Computed values

Compound; Space group; Case; Theory; Remark; Result; experiment
TiO2(110) [P42/mnm] on orthorhombic BaZnOS(110); -; -; r2SCAN+rVV10 with HSE06 band edges; -; "valence band step from BaZnOS to TiO2 -1.35 eV; conduction band step from BaZnOS to TiO2 -1.35 eV"; -
Li2AgPuCl6; R3; -; r2SCAN meta-GGA; -; "E_hull 32 meV/atom; atomization energy per atom 3.61 eV atom⁻¹; theoretical density 4.13 g cm⁻³; formation enthalpy with spin-orbit coupling -1.897 eV atom⁻¹"; -
monoclinic C9H6CrO3; P21/m; -; r2SCAN+rVV10; -; energy spacing of the two uppermost valence bands 0.00 eV; -
Sc7Ga3N2; Cmmm; -; r2SCAN meta-GGA; -; "elastic modulus c11 221 GPa; elastic modulus c12 47.9 GPa; elastic modulus c13 49.2 GPa; elastic modulus c22 168 GPa; elastic modulus c23 51.2 GPa; elastic modulus c33 242 GPa"; -
trigonal Mo2Si; P-31m; +1.5% biaxial strain in the (0001) plane; SCAN; -; density of states within about 0.2 eV of the Fermi energy 0.436 states/eV per atom; -
Zn2SnSiAs4; I-42m; at 300 K; r2SCAN meta-GGA; -; "phonon frequency at which cumulative κ_lat reaches 50% of the total 44 cm^-1; phonon frequency at which cumulative κ_lat reaches 90% of the total 98 cm^-1"; -
NiTl2PbO6; C2; neutral Tl vacancy, 30-atom cell; HSE06 hybrid DFT; -; "density of states within about 0.4 eV of the Fermi energy 0.004 states/eV per atom; net spin magnetization integrated over the cell 3 Bohr magnetons; highest spin moment of any atom 0.946 Bohr magnetons"; -
rhombohedral BiBr8Ra6; R-3; -; r2SCAN+rVV10; -; computed band gap 0.0 eV; -
half-Heusler DyNiSb(110) on tetragonal CuGaSe2(110); -; -; r2SCAN+rVV10 with HSE06 band edges; 4f levels left out; "valence band step from CuGaSe2 to DyNiSb 0.533 eV; conduction band step from CuGaSe2 to DyNiSb -0.399 eV"; -
tetragonal BaLa2O2; I4/mmm; -; HSE06 hybrid DFT; -; computed band gap 0.0 eV; -
junction between Zn0.4375Cd0.5625Se and Cd0.8125Mg0.1875Se, (001) orientation, at the in-plane lattice constant of Zn0.375Cd0.625Se; -; -; HSE06 with spin–orbit coupling; -; "conduction band step from Zn0.4375Cd0.5625Se to Cd0.8125Mg0.1875Se -0.0505 eV; valence band step from Cd0.8125Mg0.1875Se to Zn0.4375Cd0.5625Se 0.0936 eV; computed energy gap of Zn0.4375Cd0.5625Se 1.67 eV; computed energy gap of Cd0.8125Mg0.1875Se 1.71 eV"; -
IrAlSi; Pmn21; -; r2SCAN meta-GGA; -; DOS at the Fermi level 0.29 per eV per atom; -
orthorhombic MgO3V; Cmcm; -; r2SCAN meta-GGA; -; volume per atom 14 Å³ per atom; MgO3V (Cmmm): volume = 13.88 Å³/atom (diffraction)
fluorite-type CoSi2; -; -3% uniaxial strain along [111], other dimensions held; WC; -; "density of states within about 0.2 eV of the Fermi energy 0.332 states/eV per atom; Fermi-surface average of vF 7.553 10⁵ m/s"; -
tetragonal PbPd2Sm2; P4/mbm; -; r2SCAN meta-GGA; -; "L* 74; a* coordinate in CIELAB color space 3; yellowness (b*) -5; C* value in CIELAB color space 6"; -
rhombohedral Hf6InN; R-3; P_N, 1 in 4; HSE06 hybrid DFT; -; density of states within about 0.4 eV of the Fermi energy 0.582 states/eV per atom; -